Values from experiment

## Fe8N (α'', I4/mmm, Z = 2, 293 K)
Measured results
unit cell volume: 205.8 Å³

## Cs3FeCl5 (tetragonal, Cs3CoCl5 type, I4/mcm, 36 atoms per cell)
Measured results
unit cell volume: 1254 Å³

## SrGdCuSe3 (Pnma, 24 atoms per cell)
Measured results
unit cell volume: 592 Å³

## Yb5Au3 (I4/mcm, Z = 4, diffraction)
Measured results
unit cell volume: 866 Å³

## Tm5Si2Sb2 (Cmce, Z = 4, diffraction)
Measured results
unit cell volume: 882.9 Å³

## NiC6ON2H4Cl2 (P2/c, 32 atoms per cell, 293 K, diffraction)
Measured results
unit cell volume: 383.3 Å³

## YOF (γ, tetragonal, P4/nmm, Z = 2, stabilised by excess fluoride)
Measured results
unit cell volume: 84.83 Å³

## WSi2 (hexagonal, P6222, Z = 3)
Measured results
unit cell volume: 118.3 Å³

## Fe3N (P6322, 8 atoms per cell, diffraction)
Measured results
unit cell volume: 84.63 Å³

## Tl2HgSiTe4 (I-42m, 16 atoms per cell, powder, X-ray diffraction)
Measured results
unit cell volume: 495.9 Å³

## In2PbS4 (Pnma, 28 atoms per cell, diffraction)
Measured results
unit cell volume: 619.7 Å³

## SrCO3 (Pnma, Z = 4, diffraction)
Measured results
unit cell volume: 259 Å³

## La2O2Fe2OS2 (body-centred tetragonal layered oxychalcogenide, I4/mmm, Z = 2, 300 K, neutron powder diffraction)
Measured results
unit cell volume: 292.6 Å³

## Co9S8 (cubic, Fm-3m, Z = 4)
Measured results
unit cell volume: 972.4 Å³

## CaCO3 (calcite, R-3c, hexagonal axes, 30 atoms per cell, powder, precipitated at 80 C, no additive, XRD)
Measured results
unit cell volume: 367.9 Å³

## Au2HfIn (Cu2AlMn type, Fm-3m, Z = 4, major phase of a two-phase alloy; Heusler ordering not confirmed, X-ray powder diffraction)
Measured results
unit cell volume: 276.4 Å³

## W6Co7 (W6Fe7 type (D8_5), R-3m, hexagonal axes, Z = 3, W-rich limit of homogeneity range, X-ray diffraction)
Measured results
unit cell volume: 504.9 Å³

## Cs2SiF6 (K2PtCl6 type, Fm-3m, Z = 4)
Measured results
unit cell volume: 697.9 Å³

## Cr2Hf (C15 Cu2Mg type, Fd-3m, 24 atoms per cell, marked 1200°)
Measured results
unit cell volume: 365.5 Å³

## CaAu2Ge2 (ThCr2Si2 type, I4/mmm, 10 atoms per cell, X-ray diffraction)
Measured results
unit cell volume: 200.8 Å³

## Cs3Sb2Br9 (trigonal layered halide perovskite, P-3m1, Z = 1, synchrotron powder XRD)
Measured results
unit cell volume: 523.7 Å³

## MgB2 (P6/mmm, 3 atoms per cell, powder XRD)
Measured results
unit cell volume: 29.09 Å³

## YCo2 (C15, Fd-3m, 24 atoms per cell)
Measured results
unit cell volume: 376.4 Å³

## Li4HN (I41/a, 24 atoms per cell, 293 K, diffraction)
Measured results
unit cell volume: 234.9 Å³